First-principles data

When ZrMnZn₃Hg (R3m) is calculated with MVS, the net magnetization is 0.29 μB per atom. We ran r²SCAN+rVV10 on TlAlTe₂ (I4/mcm) and found that its net magnetization is 0.00 μB per atom. We ran r²SCAN on Sr3Rh2O7 (Ccce) (remark: the magnetic order is undecided) and found that its net magnetization is 0.17 μB per atom. We ran r²SCAN on TiAu2Zn (P4/mmm) (on the lattice of TiAu2Al) and found that its net magnetization is 0.28 μB per atom. We ran DFT-LDA on NpFe2Si2 (I4/mmm) and found that its net magnetization is 0.00 μB per atom. When Ni₆Au₃Zn₂Cu (C2/m) is calculated with HSE (remark: doubtful: the cell isn't fully relaxed), the net magnetization is 0.44 μB per atom. When Ti₄Ni₂O (R3m) is calculated with r²SCAN (remark: the magnetic order is undecided), the net magnetization is 0.37 μB per atom. We ran HSE on ErCoSi₂ (Cmcm) and found that its net magnetization is 0.77 μB per atom. When Cu5Si2S (P-1) is calculated with r²SCAN, the net magnetization is 0.00 μB per atom. We ran r²SCAN on Mn2ZnGe (P4/mmm) and found that its net magnetization is 0.00 μB per atom. When double perovskite Ba₂MnReO₆ is calculated with r²SCAN, the net magnetization is 0.40 μB per atom. Measurements on it find a saturation moment per atom of 0.391 μB. When Mn4Si7 (P-4c2) is calculated with GGA-PBEsol, the net magnetization is 0.00 μB per atom. We ran GGA-PBEsol on the (11-20) surface of Rh2Co4Pt (R3m) (5.2 Å film) and found that its net magnetization is 1.35 μB per atom. We ran DFT-LDA on NbFeCoSi (F4̄3m) and found that its net magnetization is 0.49 μB per atom. When KNiCl₃ (P6₃cm) is calculated with r²SCAN+U, the net magnetization is 0.00 μB per atom. When Ni₂IrPt₂ (R3̄m) is calculated with r²SCAN, the net magnetization is 0.61 μB per atom. We ran r²SCAN on Ni₁₄AlSi (P4/mmm) and found that its net magnetization is 0.49 μB per atom. We ran r²SCAN on CuNi₂SeS₂ (Cmc2₁) and found that its net magnetization is 0.00 μB per atom. We ran r²SCAN on Mn₂Ru₅ (C2/c) and found that its net magnetization is 0.00 μB per atom. We ran r²SCAN on Na₂YbMgS₃ (Pnma) and found that its net magnetization is 0.00 μB per atom. We ran r²SCAN on CsNa₂YBi₂ (Pmmn) and found that its net magnetization is 0.00 μB per atom. When Rh₃Ni (I4/mmm) is calculated with r²SCAN, the net magnetization is 0.45 μB per atom. When RbPuSnTe₃ (P2₁/m) is calculated with r²SCAN+rVV10, the net magnetization is 0.83 μB per atom. When CuV₄S₈ (F4̄3m) is calculated with r²SCAN, the net magnetization is 0.40 μB per atom.